## C19H16F4O in P-1
DFT-r2SCAN results
band gap Eg neglecting spin-orbit coupling (r2SCAN): 2.84 eV

## HfTlPS5 in P-1
DFT-r2SCAN results
band gap Eg neglecting spin-orbit coupling (r2SCAN): 2.16 eV

## C13H13NOS in Pc
DFT-r2SCAN results
band gap Eg neglecting spin-orbit coupling (r2SCAN): 3.39 eV

## AgRb2Cs3Cl6 in C2/m
DFT-r2SCAN results
band gap Eg neglecting spin-orbit coupling (r2SCAN): 3.73 eV

## Pt3PdS8 in R-3m
DFT-r2SCAN results
band gap Eg neglecting spin-orbit coupling (r2SCAN): 0.59 eV

## KHCl2 in I4/mcm
DFT-r2SCAN results
band gap Eg neglecting spin-orbit coupling (r2SCAN): 6.43 eV

## PaCs2F7 in C2/c
DFT-r2SCAN results
band gap Eg neglecting spin-orbit coupling (r2SCAN): 4.61 eV

## Bi2S3 in C2/m
DFT-r2SCAN results
band gap Eg neglecting spin-orbit coupling (r2SCAN): 0.92 eV
observed: Bi2S3 (orthorhombic, Pnma): band gap 1.3 eV

## Th2N2Se in P-3m1
DFT-r2SCAN results
band gap Eg neglecting spin-orbit coupling (r2SCAN): 1.68 eV

## FrIO3 in R3m
DFT-r2SCAN results
band gap Eg neglecting spin-orbit coupling (r2SCAN): 3.61 eV

## Sr2PH in P2_1/c
DFT-r2SCAN results
band gap Eg neglecting spin-orbit coupling (r2SCAN): 1.93 eV

## K2LiGaBi2 in Ibam
DFT-r2SCAN results
band gap Eg neglecting spin-orbit coupling (r2SCAN): 0.37 eV

## Tl2OsO2F4 in C2/m
DFT-r2SCAN results
band gap Eg neglecting spin-orbit coupling (r2SCAN): 1.33 eV

## orthorhombic BaBr2 in Pnma
DFT-r2SCAN results
band gap Eg neglecting spin-orbit coupling (r2SCAN): 4.72 eV

## CeCa2H8 in Immm
DFT-r2SCAN results
band gap Eg neglecting spin-orbit coupling (r2SCAN): 1.24 eV

## Ga2SrBr6 in R3
DFT-r2SCAN results
band gap Eg neglecting spin-orbit coupling (r2SCAN): 3.61 eV